Computed values

[r2SCAN] Pt2In3 (space group P-3m1): vibrational contribution to the entropy at 50 K = 36.0 J/(mol K), vibrational contribution to the entropy at 100 K = 93.0 J/(mol K), vibrational contribution to the entropy at 200 K = 169.5 J/(mol K), vibrational contribution to the entropy at 298 K = 217.5 J/(mol K), vibrational contribution to the entropy at 600 K = 303.5 J/(mol K), vibrational contribution to the entropy at 1000 K = 367.0 J/(mol K)
[r2SCAN] double perovskite BiNdSr2O6: vibrational contribution to the entropy at 50 K = 23 J/(mol K), vibrational contribution to the entropy at 100 K = 77 J/(mol K), vibrational contribution to the entropy at 200 K = 178 J/(mol K), vibrational contribution to the entropy at 298 K = 257 J/(mol K), vibrational contribution to the entropy at 600 K = 415 J/(mol K), vibrational contribution to the entropy at 1000 K = 539 J/(mol K)
[r2SCAN] ZnSrO2 (space group #62): vibrational contribution to the entropy at 50 K = 6.4 J/(mol K), vibrational contribution to the entropy at 100 K = 26.4 J/(mol K), vibrational contribution to the entropy at 200 K = 66.8 J/(mol K), vibrational contribution to the entropy at 298 K = 98.4 J/(mol K), vibrational contribution to the entropy at 600 K = 162.0 J/(mol K), vibrational contribution to the entropy at 1000 K = 211.6 J/(mol K)
[r2SCAN] Zr3Lu4O12 (space group #2): vibrational contribution to the entropy at 50 K = 27 J/(mol K), vibrational contribution to the entropy at 100 K = 99 J/(mol K), vibrational contribution to the entropy at 200 K = 255 J/(mol K), vibrational contribution to the entropy at 298 K = 390 J/(mol K), vibrational contribution to the entropy at 600 K = 678 J/(mol K), vibrational contribution to the entropy at 1000 K = 910 J/(mol K)
[r2SCAN] RuTiSi (space group #62): vibrational contribution to the entropy at 50 K = 3.9 J/(mol K), vibrational contribution to the entropy at 100 K = 18.6 J/(mol K), vibrational contribution to the entropy at 200 K = 50.4 J/(mol K), vibrational contribution to the entropy at 298 K = 74.7 J/(mol K), vibrational contribution to the entropy at 600 K = 123.6 J/(mol K), vibrational contribution to the entropy at 1000 K = 160.8 J/(mol K)
[r2SCAN] beta-YF3-type GdF3: vibrational contribution to the entropy at 50 K = 6.0 J/(mol K), vibrational contribution to the entropy at 100 K = 24.8 J/(mol K), vibrational contribution to the entropy at 200 K = 65.6 J/(mol K), vibrational contribution to the entropy at 298 K = 98.4 J/(mol K), vibrational contribution to the entropy at 600 K = 162.8 J/(mol K), vibrational contribution to the entropy at 1000 K = 212.8 J/(mol K) [experiment: standard entropy 114.8 J/(mol K) (298.15 K)]
[r2SCAN] PrHg (space group Pm-3m): vibrational contribution to the entropy at 50 K = 29.8 J/(mol K), vibrational contribution to the entropy at 100 K = 58.8 J/(mol K), vibrational contribution to the entropy at 200 K = 91.6 J/(mol K), vibrational contribution to the entropy at 298 K = 111.2 J/(mol K), vibrational contribution to the entropy at 600 K = 146.0 J/(mol K), vibrational contribution to the entropy at 1000 K = 171.4 J/(mol K)
[r2SCAN+U] Bi6CoO8(SO4)2 (space group C2): vibrational contribution to the entropy at 50 K = 90 J/(mol K), vibrational contribution to the entropy at 100 K = 228 J/(mol K), vibrational contribution to the entropy at 200 K = 450 J/(mol K), vibrational contribution to the entropy at 298 K = 625 J/(mol K), vibrational contribution to the entropy at 600 K = 990 J/(mol K), vibrational contribution to the entropy at 1000 K = 1290 J/(mol K)
[r2SCAN] PtLa2BaO5 (space group #127): vibrational contribution to the entropy at 50 K = 27.0 J/(mol K), vibrational contribution to the entropy at 100 K = 83.7 J/(mol K), vibrational contribution to the entropy at 200 K = 180.9 J/(mol K), vibrational contribution to the entropy at 298 K = 252.9 J/(mol K), vibrational contribution to the entropy at 600 K = 396.0 J/(mol K), vibrational contribution to the entropy at 1000 K = 507.6 J/(mol K)
[r2SCAN] PdZrSi (space group #62): vibrational contribution to the entropy at 50 K = 5.1 J/(mol K), vibrational contribution to the entropy at 100 K = 23.1 J/(mol K), vibrational contribution to the entropy at 200 K = 58.5 J/(mol K), vibrational contribution to the entropy at 298 K = 84.3 J/(mol K), vibrational contribution to the entropy at 600 K = 133.8 J/(mol K), vibrational contribution to the entropy at 1000 K = 171.3 J/(mol K)
[r2SCAN] Ta7YO19 (space group #188): vibrational contribution to the entropy at 50 K = 40 J/(mol K), vibrational contribution to the entropy at 100 K = 138 J/(mol K), vibrational contribution to the entropy at 200 K = 348 J/(mol K), vibrational contribution to the entropy at 298 K = 529 J/(mol K), vibrational contribution to the entropy at 600 K = 926 J/(mol K), vibrational contribution to the entropy at 1000 K = 1250 J/(mol K)
[r2SCAN] moganite-type AlPO4 (space group #13): vibrational contribution to the entropy at 50 K = 6.6 J/(mol K), vibrational contribution to the entropy at 100 K = 22.8 J/(mol K), vibrational contribution to the entropy at 200 K = 57.6 J/(mol K), vibrational contribution to the entropy at 298 K = 88.8 J/(mol K), vibrational contribution to the entropy at 600 K = 164.4 J/(mol K), vibrational contribution to the entropy at 1000 K = 232.8 J/(mol K) [experiment: AlPO4 (P3221): standard entropy 90.78 J/(mol K) (298.15 K, low-temperature calorimetry)]
[r2SCAN] Cr3Ca3N5 (space group #2): vibrational contribution to the entropy at 50 K = 12 J/(mol K), vibrational contribution to the entropy at 100 K = 52 J/(mol K), vibrational contribution to the entropy at 200 K = 145 J/(mol K), vibrational contribution to the entropy at 298 K = 224 J/(mol K), vibrational contribution to the entropy at 600 K = 394 J/(mol K), vibrational contribution to the entropy at 1000 K = 528 J/(mol K)
[r2SCAN+U+rVV10] Mo2TlO2Cl7 (space group #59): vibrational contribution to the entropy at 50 K = 79 J/(mol K), vibrational contribution to the entropy at 100 K = 176 J/(mol K), vibrational contribution to the entropy at 200 K = 324 J/(mol K), vibrational contribution to the entropy at 298 K = 426 J/(mol K), vibrational contribution to the entropy at 600 K = 620 J/(mol K), vibrational contribution to the entropy at 1000 K = 769 J/(mol K)
[r2SCAN] Cr2ZnSrO8 (space group #148): vibrational contribution to the entropy at 50 K = 25 J/(mol K), vibrational contribution to the entropy at 100 K = 80 J/(mol K), vibrational contribution to the entropy at 200 K = 182 J/(mol K), vibrational contribution to the entropy at 298 K = 263 J/(mol K), vibrational contribution to the entropy at 600 K = 436 J/(mol K), vibrational contribution to the entropy at 1000 K = 578 J/(mol K)
[r2SCAN] RuYb2H6 (space group #225): vibrational contribution to the entropy at 50 K = 19.8 J/(mol K), vibrational contribution to the entropy at 100 K = 54.9 J/(mol K), vibrational contribution to the entropy at 200 K = 105.3 J/(mol K), vibrational contribution to the entropy at 298 K = 144.9 J/(mol K), vibrational contribution to the entropy at 600 K = 242.1 J/(mol K), vibrational contribution to the entropy at 1000 K = 335.7 J/(mol K)
[r2SCAN+U] Co3LaO6 (space group #12): vibrational contribution to the entropy at 50 K = 9 J/(mol K), vibrational contribution to the entropy at 100 K = 31 J/(mol K), vibrational contribution to the entropy at 200 K = 90 J/(mol K), vibrational contribution to the entropy at 298 K = 150 J/(mol K), vibrational contribution to the entropy at 600 K = 293 J/(mol K), vibrational contribution to the entropy at 1000 K = 413 J/(mol K)
[r2SCAN+rVV10] Ga2SeS2 (space group #109): vibrational contribution to the entropy at 50 K = 22.0 J/(mol K), vibrational contribution to the entropy at 100 K = 56.0 J/(mol K), vibrational contribution to the entropy at 200 K = 114.0 J/(mol K), vibrational contribution to the entropy at 298 K = 157.0 J/(mol K), vibrational contribution to the entropy at 600 K = 239.0 J/(mol K), vibrational contribution to the entropy at 1000 K = 301.5 J/(mol K)
[r2SCAN] 3C-AlN: vibrational contribution to the entropy at 50 K = 0.2 J/(mol K), vibrational contribution to the entropy at 100 K = 2.0 J/(mol K), vibrational contribution to the entropy at 200 K = 9.8 J/(mol K), vibrational contribution to the entropy at 298 K = 19.6 J/(mol K), vibrational contribution to the entropy at 600 K = 45.6 J/(mol K), vibrational contribution to the entropy at 1000 K = 68.8 J/(mol K) [experiment: AlN (hexagonal, P63mc): standard entropy 20.14 J/(mol K) (298 K)]
[r2SCAN+rVV10] GaAlSbAs (space group R3m): vibrational contribution to the entropy at 50 K = 18.4 J/(mol K), vibrational contribution to the entropy at 100 K = 48.0 J/(mol K), vibrational contribution to the entropy at 200 K = 97.6 J/(mol K), vibrational contribution to the entropy at 298 K = 132.8 J/(mol K), vibrational contribution to the entropy at 600 K = 199.2 J/(mol K), vibrational contribution to the entropy at 1000 K = 249.6 J/(mol K)
[r2SCAN+rVV10] SiS (space group #36): vibrational contribution to the entropy at 50 K = 5.2 J/(mol K), vibrational contribution to the entropy at 100 K = 15.2 J/(mol K), vibrational contribution to the entropy at 200 K = 33.6 J/(mol K), vibrational contribution to the entropy at 298 K = 48.2 J/(mol K), vibrational contribution to the entropy at 600 K = 79.2 J/(mol K), vibrational contribution to the entropy at 1000 K = 103.8 J/(mol K)
[r2SCAN+U] MoVCrO7 (space group #2): vibrational contribution to the entropy at 50 K = 15 J/(mol K), vibrational contribution to the entropy at 100 K = 50 J/(mol K), vibrational contribution to the entropy at 200 K = 126 J/(mol K), vibrational contribution to the entropy at 298 K = 190 J/(mol K), vibrational contribution to the entropy at 600 K = 332 J/(mol K), vibrational contribution to the entropy at 1000 K = 451 J/(mol K)
[r2SCAN+rVV10] Sc2S3 (space group P-3m1): vibrational contribution to the entropy at 50 K = 8.0 J/(mol K), vibrational contribution to the entropy at 100 K = 34.0 J/(mol K), vibrational contribution to the entropy at 200 K = 88.5 J/(mol K), vibrational contribution to the entropy at 298 K = 130.5 J/(mol K), vibrational contribution to the entropy at 600 K = 212.5 J/(mol K), vibrational contribution to the entropy at 1000 K = 275.0 J/(mol K) [experiment: Sc2S3 (Fddd): standard entropy 29.5 cal/(mol K) (298 K)]
[r2SCAN] SrSiO3 (space group #221): vibrational contribution to the entropy at 50 K = 1.5 J/(mol K), vibrational contribution to the entropy at 100 K = 12.0 J/(mol K), vibrational contribution to the entropy at 200 K = 44.0 J/(mol K), vibrational contribution to the entropy at 298 K = 75.5 J/(mol K), vibrational contribution to the entropy at 600 K = 148.0 J/(mol K), vibrational contribution to the entropy at 1000 K = 208.5 J/(mol K) [experiment: SrSiO3 (C2/c): standard entropy 96.6 J/(mol K) (298 K)]